Laboratory data

## Y2O3 (cubic, Ia-3, Z = 16)
Measured results
volume of the conventional unit cell: 1192 Å³

## DyCuTe2ClO6 (P21/c, 44 atoms per cell, 293 K, diffraction)
Measured results
volume of the conventional unit cell: 725 Å³

## NiC6O4N2H5 (P21212, 72 atoms per cell, 293 K, diffraction)
Measured results
volume of the conventional unit cell: 801.2 Å³

## Ni3B7BrO13 (Pca21, 96 atoms per cell, diffraction)
Measured results
volume of the conventional unit cell: 873.5 Å³

## BaSiNb10O19 (P63, Z = 2, single crystal, single-crystal X-ray diffraction)
Measured results
volume of the conventional unit cell: 760 Å³

## MgPt3 (P4/mmm, Z = 1, diffraction)
Measured results
volume of the conventional unit cell: 56 Å³

## ZnCr2O4 (spinel, Fd-3m, Z = 8, quenched from 1300 C)
Measured results
volume of the conventional unit cell: 577.6 Å³

## IrSn4 (P3121, Z = 3, single crystal, single-crystal X-ray diffraction)
Measured results
volume of the conventional unit cell: 342.5 Å³

## C9H6FNO3S (P-1, Z = 2, 298 K, diffraction)
Measured results
volume of the conventional unit cell: 484.2 Å³

## K3NaSe2O8 (C2/c, Z = 4, diffraction)
Measured results
volume of the conventional unit cell: 895.6 Å³

## Sb2Pt (Pa-3, 12 atoms per cell, diffraction)
Measured results
volume of the conventional unit cell: 267.2 Å³

## CaH4IrO2F6 (P21/c, Z = 4, 296 K, diffraction)
Measured results
volume of the conventional unit cell: 612.2 Å³

## CrSb (P63/mmc, 4 atoms per cell, single crystal, 250 K, single-crystal X-ray diffraction)
Measured results
volume of the conventional unit cell: 80.04 Å³

## PH4NO3 (Cmce, Z = 16, diffraction)
Measured results
volume of the conventional unit cell: 1428 Å³

## N2 (α-N, Pa-3, Z = 4)
Measured results
volume of the conventional unit cell: 181.2 Å³

## LaCu2 (P6/mmm, Z = 1, 300 K, powder X-ray diffraction)
Measured results
volume of the conventional unit cell: 62.5 Å³